Computed values

| Compound | Symmetry | System | Theory | λ | measured |
|---|---|---|---|---|---|
| Y3HgS | Pnma | - | linear response in r²SCAN | 0.29 | - |
| niobium digermanide | No. 70 | spin-orbit: if heavy | linear response in r²SCAN | 0.48 | NbGe2 (P6422): electron–phonon coupling constant 0.51 (single crystal, by McMillan's formula, inverted McMillan equation) |
| PmZn3 | No. 194 | - | linear response in r²SCAN | 0.74 | - |
| Mo4ReSi3 | No. 140 | - | linear response in r²SCAN | 0.77 | - |
| CuBe3Al2 | P63/mmc | - | linear response in r²SCAN | 0.39 | - |
| Zr3GeO | No. 63 | - | linear response in r²SCAN | 0.35 | - |
| hcp elemental ruthenium | No. 194 | - | linear response in r²SCAN | 0.47 | electron–phonon coupling constant 0.38 (by McMillan's formula, from Tc and Debye temperature, mu* = 0.13) |
| CoBe2 | No. 189 | spin-orbit: if heavy | linear response in r²SCAN | 0.33 | - |
| trigonal barium silicide | - | - | linear response in PBEsol | 0.40 | - |